With r²SCAN, we obtain for La2AgSn2 (P4/mbm) a states at the Fermi level of 0.60 per eV per atom.
Calculations on orthorhombic Rb₂Li₂TeSe (No. 74) with PBEsol yield a mean electronic relative permittivity of 4.415 and a long-wavelength refractive index (mean over directions) of 2.101.
With r²SCAN, we obtain for a (10-2)-oriented monoclinic BaPdF₅ surface (No. 15) (outermost layer 2 F, subsurface BaPdF, from the bulk band edges) a surface electron affinity of 4.96 eV.
Calculations on triclinic Li₂Sr₈B₂₀O₃₆(B₂O₅)(OH)₂ (No. 2) with r²SCAN yield a bulk over shear modulus of 1.64, a longitudinal sound speed of 6.50 km/s, a transverse sound speed of 3.77 km/s, a mean sound speed of 4.18 km/s, a Debye temperature of 571 K and a minimum lattice thermal conductivity of 1.6 W/(m K).
With HSE06+D3(BJ), we obtain for orthorhombic GeSeTe (No. 71) (P = 1.5 GPa) a volume of 27.3 Å³/atom.
With rVV10, we obtain for trigonal Sn₂Sb₂Te₅ (No. 164) a lowest optical phonon at the zone centre (negative if imaginary) of 26.75 cm⁻¹.
With r²SCAN shifted to the HSE06 gap, we obtain for monoclinic BaIn₂F₈ (No. 12) an onset of direct absorption at 1 per μm of 6.30 eV, a theoretical onset above band gap of 0.17 eV, an onset of direct absorption at 10 per μm of 7.24 eV, a direct absorption at 589 nm of 0.00 per μm and an efficiency of an ideal solar cell 0.5 μm thick by direct absorption of 0.0 %.
Calculations on C4H6CuN3 (I-42d) with r²SCAN+rVV10 shifted to the HSE06 gap yield an onset of direct absorption at 1 per μm of 3.90 eV, a theoretical onset above band gap of 0.21 eV, an onset of direct absorption at 10 per μm of 3.99 eV, a direct absorption at 589 nm of 0.00 per μm and an efficiency of an ideal solar cell 0.5 μm thick by direct absorption of 0.1 %.
With HSE06 with spin–orbit coupling, we obtain for holes in cubic Ba2BiTaO6 (Fm-3m) a Seebeck coefficient at 300 K (doping 1e+18 per cm³) of 478 μV/K, a Seebeck coefficient at 300 K (doping 1e+19 per cm³) of 283 μV/K, a Seebeck coefficient at 300 K (doping 1e+20 per cm³) of 114 μV/K and a Seebeck coefficient at 300 K (doping 1e+21 per cm³) of 35 μV/K.
With r²SCAN+rVV10, we obtain for tetragonal Ba₂MgPd₃Sb₄ (No. 115) a theoretical band gap with spin-orbit coupling of 0.00 eV.
With r²SCAN+rVV10 shifted to the HSE06 gap, we obtain for monoclinic SrPuO₂I (No. 11) a refractive index at 589 nm (nearly perpendicular to the bc plane) of 1.99, a refractive index at 589 nm (at 5° from c) of 2.03 and a refractive index at 589 nm (along b) of 2.08.
With r²SCAN+rVV10, we obtain for non-crystalline zirconium zinc niobium tellurium oxide (Zn/(Zr+Zn+Nb+Te) = 0.13, Nb/(Zr+Zn+Nb+Te) = 0.05, Te/(Zr+Zn+Nb+Te) = 0.05) (remark: a learned potential made the glass; this method failed its lab check; its conductivities tend to be low) a Allen-Feldman thermal conductivity (100 K) of 0.475 W/(m K), a Allen-Feldman thermal conductivity (150 K) of 0.668 W/(m K), a Allen-Feldman thermal conductivity (200 K) of 0.804 W/(m K), a Allen-Feldman thermal conductivity (250 K) of 0.899 W/(m K), a Allen-Feldman thermal conductivity (400 K) of 1.05 W/(m K) and a Allen-Feldman thermal conductivity (500 K) of 1.09 W/(m K).
Calculations on triclinic C₁₆H₂O₆N₁₆Se₁₈S₂ (No. 2) with G0W0 with the Bethe-Salpeter equation (from r²SCAN) yield a theoretical optical gap by G0W0 and the Bethe-Salpeter equation of 2.36 eV, an energy of the lowest direct exciton by G0W0 and the Bethe-Salpeter equation of 2.36 eV, a theoretical binding energy of the exciton that the optical gap counts of 0.17 eV and a binding energy of the lowest singlet exciton on G0W0's levels of 0.17 eV.
Calculations on trigonal Ba₃Ta₂VO₉ (No. 164) (at 300 kelvin) with r²SCAN+U yield a frequency below which heat is carried in 100 nm grains (50%) of 99 cm-1 and a frequency below which heat is carried in 100 nm grains (90%) of 325 cm-1.
With r²SCAN, we obtain for HoPS4 (I41/acd) a mean phonon frequency (Ho) of 91 cm-1, a mean phonon frequency (P) of 422 cm-1 and a mean phonon frequency (S) of 248 cm-1.
With HISS, we obtain for orthorhombic Nb₃W₆Ta₂Mo (No. 71) a theoretical band gap of 0.00 eV.
Calculations on Ag3RuCl6 (P21/c) with r²SCAN+rVV10 yield a largest atomic moment of 0.69 μB, a magnetisation of 0.00 T and a lead of parallel spins over the best other order of -4 meV per magnetic atom.
Calculations on TaWN (P4/nmm) with MACE-MPA-0 (machine-learned potential) yield a volume of 12.4 Å³/atom.
Calculations on Ca2LaNbO6 (I4/m) with HSE06 yield a theoretical band gap of 4.47 eV.
With PBEsol, we obtain for monoclinic BaSr₂Pb₃S₆ (No. 12) (in the unit cell of BaCa₂Pb₃S₆) a lowest optical phonon at the zone centre (negative if imaginary) of 55.82 cm⁻¹, a mean electronic relative permittivity of 7.734 and a long-wavelength refractive index (mean over directions) of 2.781.
With r²SCAN, we obtain for tetragonal La₂Pt₄Ga₃Si (No. 115) an interband ε2 (3 eV) of 8.0 and an interband ε2 (5 eV) of 8.4.
With r²SCAN, we obtain for rhombohedral In₆TeO₁₂ (No. 148) (at 600 kelvin) a lattice thermal conductivity within one 100 nm grain (a) of 1.8 W/(m K), a lattice thermal conductivity within one 100 nm grain (b) of 1.8 W/(m K) and a lattice thermal conductivity within one 100 nm grain (c) of 2.4 W/(m K).
With r²SCAN, we obtain for orthorhombic CeRhSi₂ (No. 63) a mean Bader basin volume (Ce) of 20.0 Å³, a mean Bader basin volume (Rh) of 20.4 Å³ and a mean Bader basin volume (Si) of 16.8 Å³.
Calculations on tetragonal Ni₆RhPd (No. 123) with r²SCAN yield a bulk modulus of 213 GPa.
Experiment gives CaMn2Sb2 (P-3m1) an ordered moment of 3.38 μB (for Mn, by neutron diffraction, on a powder, where another study found 2.8 μB). With r²SCAN+rVV10, we obtain for trigonal CaMn₂Sb₂ (No. 164) a largest spin moment within a sphere of 4.22 μB.
Calculations on interstitial H in K3MnCrO8 (R3m) with r²SCAN with HSE06 band edges (remark: further charges may be stable; Its formation energy is below zero at every Fermi level, so either the crystal takes up this defect in bulk, or a competing phase that would limit it isn't listed) yield a transition level above valence band (+1/0) of 0.78 eV and a transition level below conduction band (+1/0) of 1.27 eV.
Calculations on double perovskite Ba₂MgWO₆ (No. 225) with PBEsol yield a formation energy of -2.88 eV/atom.
Calculations on monoclinic CsTlGeSeS₂ (No. 12) with r²SCAN+rVV10 yield a mean Bader basin volume (Cs) of 37.6 Å³, a mean Bader basin volume (Tl) of 32.8 Å³, a mean Bader basin volume (Ge) of 13.7 Å³, a mean Bader basin volume (Se) of 37.5 Å³ and a mean Bader basin volume (S) of 32.0 Å³.
Calculations on tetragonal Pt₆InAl (No. 123) with HSE12s yield a density of states within about 0.2 eV of the Fermi level of 0.567 states/eV per atom.
With r²SCAN+rVV10, we obtain for cubic Pd₃Sn (111)/hexagonal MoTe₂ (0001) a shortest distance across of 2.77 Å and an interface dipole of 0.576 eV.
Calculations on monoclinic CsH₂PO₄ (No. 11) with BEEF-vdW yield a bulk modulus of 20 GPa.
With r²SCAN, we obtain for rhombohedral Tl₂U₃TiO₁₂ (No. 166) a nearest neighbours (Ti–O) of 1.95 Å, a nearest neighbours (U–O) of 1.99 Å and a nearest neighbours (Tl–O) of 3.02 Å.